Calculated properties

NaLu2CuO4 (P-3m1) / DFT (r2SCAN) / V/N: 13.7 A^3/atom
diamond-cubic Ge (Fd-3m), at 4 GPa / MACE-MPA-0 (machine-learned potential) / V/N: 22.3 A^3/atom [experiment: Ge (Fd-3m) at ambient pressure: volume 22.63 Å³/atom (298 K, diffraction)]
NbBe7O9F (C2, monoclinic) / DFT (r2SCAN) / V/N: 8.1 A^3/atom
YTiS3 (Cmcm) / DFT (r2SCAN) / V/N: 19.4 A^3/atom
AlCuF6 (R32, rhombohedral) / DFT-PBE / V/N: 11.0 A^3/atom
ordered Cs0.8Rb0.2Br (R-3m, rhombohedral) / HSEsol / V/N: 45.4 A^3/atom
frankdicksonite (BaF2) / DFT-PBEsol / V/N: 19.2 A^3/atom [experiment: volume 19.86 Å³/atom (diffraction)]
ordered K0.5Li0.5OsO3 (C2/m, monoclinic) / DFT (r2SCAN) / V/N: 14.0 A^3/atom